Computed values

r2SCAN+U run on monoclinic LuFe₄Cm₃O₁₂ (Pm) finished: volume = 11.6 Å³ per atom
r2SCAN meta-GGA run on hexagonal RaGa(BO₃)F₂ (P6₃/m) finished: electron density of states mass = 0.44 m_e, effective density of conduction states at 300 K = 7.4e+18 per cm³, distance to the next conduction band = 1.40 eV, hole mass = 3.8 m_e, hole density of states mass = 12 m_e, effective density of valence states at 300 K = 1e+21 per cm³
sX-LDA run on hcp copper (P6₃/mmc) finished: density of states within about 0.2 eV of the Fermi level = 0.227 states/eV per atom, mean Fermi velocity = 14.53 10⁵ m/s
r2SCAN meta-GGA run on tetragonal LaCu₂GaSi (lanthanum copper gallium silicide) (I4mm) finished: volume = 17.7 Å³ per atom
HSE06 hybrid DFT run on orthorhombic ordered Cs₀.₇₅K₀.₂₅S (Immm) finished: computed least direct gap = 2.57 eV
r2SCAN meta-GGA run on rhombohedral Y₃FeCo₈ intermetallic (R3̄m) finished: resistivity times mean free path along worst axis = 18.3 ×10⁻¹⁶ Ω m², spin polarisation of current = 55 %
r2SCAN meta-GGA run on trigonal Ba₃Ge₆O₁₂N₂ (P3̄) finished: volume = 15.1 Å³ per atom
HSE06 hybrid DFT run on monoclinic YGaI₄ (yttrium gallium iodide) (C2/m), atomically thin sheet, 1 monolayer (remark: doubtful) finished: mean electron mass = 0.65 electron masses
r2SCAN+rVV10 run on monoclinic Na₂BaNpCl₈ (sodium barium neptunium chloride) (P2/m) finished: site moments (Np) = 2.86 μB
r2SCAN+rVV10 run on monoclinic AcBi₃S₆ (actinium bismuth sulfide) (P2₁/m) finished: shear modulus = 21 GPa, Young's modulus = 56 GPa
r2SCAN+rVV10 with HSE06 band edges run on vertical Mo₀.₂₅W₀.₇₅Te₂/WSTe heterostructure of monolayers (remark: this method failed a lab check: barrier for holes) finished: hole barrier from the lower sheet into the upper = 0.174 eV
r2SCAN+rVV10 run on monoclinic BiCdSe₂I (C2/m) finished: energy above hull = 3 meV/atom, cohesive energy = 2.73 eV/atom, density = 6.91 g/cm³, formation energy with spin-orbit coupling = -0.529 eV/atom
r2SCAN+rVV10 run on monoclinic KSbS₂ (C2/c) finished: computed band gap = 1.70 eV [measured: band gap = 1.67 eV (polycrystal, 300 K, database entry flagged as not calculated)]
CHGNet 0.3.0+D3(BJ) (machine-learned potential) run on orthorhombic SrSnO₃ (strontium tin oxide) (Cmcm), uniaxial strain ε = -1.6% along [100] finished: energy relative to the unstrained cell = 2.253 meV/atom, uniaxial stress, positive in tension = -3.491 GPa
r2SCAN+rVV10 run on Pnma Ni2Si(001) on P63/mmc AgCoO2(0001) finished: shortest distance across = 2.49 Å, interface dipole = 0.176 eV
HSE06 hybrid DFT run on cubic ZnTiF₆ (zinc fluorotitanate) (Fm3̄m), under 8 GPa finished: computed band gap = 6.61 eV